DFT results

## tetragonal TiCd (P4/nmm)
r2SCAN results
volume: 18.8 Å³ per atom
experiment: volume 18.88 Å³/atom (diffraction)

## MgZnSi2O6 (R3), V substituting for Si (site 1 of 2), 1 in 8
HSE06 results
calculated gap between filled and empty levels: 3.257 eV
net spin moment of the cell: 1 μB
largest spin moment on one atom: 0.798 μB